Calculated properties

r2SCAN meta-GGA predicts that ZrMn6Sn6 (P6/mmm) has a V/N of 18.8 Å3/atom.
r2SCAN+rVV10 predicts that LiNd5Se8 (I-4) has a V/N of 24.9 Å3/atom.
r2SCAN+rVV10 gives Sn$_{4}$Ga$_{3}$AlS$_{4}$ (Pm) (at 4.5 GPa) (remark: doubtful: the cells may differ in a second way, such as a distortion that only some of them made, so their differences needn't come from the stated change) a V/N of 21.9 Å3/atom.
PBEsol+D3(BJ) gives Zn$_{2}$Be$_{2}$MgTe$_{5}$ (R3m) a V/N of 25.6 Å3/atom.
PET-OMAD-S (machine-learned potential) predicts that MoZr$_{5}$Si$_{4}$ (P4/m) has a V/N of 17.5 Å3/atom.
r2SCAN meta-GGA gives Au$_{6}$Ni (R-3m) a V/N of 16.7 Å3/atom.
r2SCAN meta-GGA gives PuBi$_{2}$O$_{6}$ (Immm) a V/N of 13.3 Å3/atom.
PET-OMat-S (machine-learned potential) gives Zn$_{2}$AuZr (F-43m) a V/N of 17.4 Å3/atom.
r2SCAN meta-GGA gives GaInPAs (Pmn2$_{1}$) a V/N of 24.2 Å3/atom.
r2SCAN meta-GGA gives SnAl$_{2}$Mn (P-1) a V/N of 19.4 Å3/atom.
r2SCAN+rVV10 gives TaOF$_{2}$ (P4/mmm) a V/N of 16.0 Å3/atom.
DFT (PBEsol) gives Li$_{8}$Ca$_{2}$AsP$_{3}$ (Pm) a V/N of 16.7 Å3/atom.
r2SCAN meta-GGA gives Mg$_{7}$SiN$_{6}$ (Ibam) a V/N of 11.3 Å3/atom.
r2SCAN+rVV10 gives Sr2SeS (R3m) a V/N of 29.0 Å3/atom.
DFT-LDA gives Pt$_{2}$HfSc$_{2}$ (P-3m1) a V/N of 19.5 Å3/atom.
r2SCAN+rVV10 predicts that SnAg$_{8}$Te$_{6}$ (Pmn2$_{1}$) has a V/N of 26.9 Å3/atom.
r2SCAN meta-GGA predicts that AlGa$_{2}$NP$_{2}$ (I-4m2) (+3% uniaxial strain along [001]) has a V/N of 17.2 Å3/atom.
r2SCAN meta-GGA gives Au$_{2}$Os$_{2}$Hf$_{3}$ (R3) a V/N of 17.8 Å3/atom.
PBE0 gives HfSiO4 (I41/amd) a V/N of 10.8 Å3/atom. In experiments on it, the volume is 10.73 Å³/atom (diffraction).
DFT (PBEsol) gives spinel Ge$_{2}$SiN$_{4}$ (-1.5% biaxial strain in the (001) plane) a V/N of 9.2 Å3/atom.
HSE06+D3(BJ) gives SnNbS$_{2}$Se$_{2}$ (P-1) a V/N of 21.7 Å3/atom.
rev-vdW-DF2 predicts that VMo$_{2}$Se$_{2}$Te$_{4}$ (P3m1) (+1% biaxial strain in the (0001) plane) has a V/N of 24.6 Å3/atom.
r2SCAN meta-GGA predicts that RhPdZnAl (P4mm) has a V/N of 13.6 Å3/atom.
r2SCAN+rVV10 predicts that InB$_{3}$P$_{4}$ (P3m1) has a V/N of 14.8 Å3/atom.
r2SCAN meta-GGA predicts that NbCoRuGa (F-43m) has a V/N of 14.0 Å3/atom.
r2SCAN meta-GGA gives CaAgGaF6 (P-31c) a V/N of 14.4 Å3/atom.
DFT (PBEsol) predicts that TiO$_{2}$ (titanium(IV) oxide) (P6$_{3}$/mmc) has a V/N of 24.3 Å3/atom. When TiO2 (P42/mnm) is measured, the volume is 10.39 Å³/atom (300 K, diffraction).
r2SCAN meta-GGA gives CrY$_{4}$OS$_{6}$ (Pmn2$_{1}$) a V/N of 19.4 Å3/atom.
r2SCAN+rVV10 gives Ag$_{2}$BaSiS$_{4}$ (I-42m) a V/N of 22.6 Å3/atom.
MACE-MPA-0 (machine-learned potential) gives Sr2RuRhFe2Si4 (C222) a V/N of 17.7 Å3/atom.
r2SCAN meta-GGA predicts that MnGa2PuO8 (Cmmm) has a V/N of 10.8 Å3/atom.
r2SCAN meta-GGA predicts that La$_{2}$MgNa (Pmm2) has a V/N of 32.8 Å3/atom.